Calculated properties

When zincblende zinc sulfide is calculated with PBE+SOC, the mean atomic volume is 21 Å^3/atom. Experimentally, it has a volume of 20.51 Å³/atom (diffraction). We ran r2SCAN on SrIn4 in Imma and found that its mean atomic volume is 28 Å^3/atom. When γ-titanium aluminide is calculated with PBE, the mean atomic volume is 16 Å^3/atom. When Mo$_{3}$W$_{2}$HfC$_{6}$ in P3m1, trigonal is calculated with PBE, the mean atomic volume is 11 Å^3/atom. When InAuLi$_{2}$ in F$\bar{4}$3m, cubic is calculated with r2SCAN, the mean atomic volume is 17 Å^3/atom. As measured, it has a volume of 16.90 Å³/atom (diffraction). When GaAlN2 in P3m1 (+1% biaxial strain in the (0001) plane) is calculated with rSCAN, the mean atomic volume is 11 Å^3/atom. When antifluorite lithium oxide is calculated with r2SCAN, the mean atomic volume is 8 Å^3/atom. In the lab, it shows a volume of 8.23 Å³/atom (diffraction). When Na$_{3}$KCl$_{4}$ in Pm$\bar{3}$m, cubic is calculated with WC, the mean atomic volume is 25 Å^3/atom.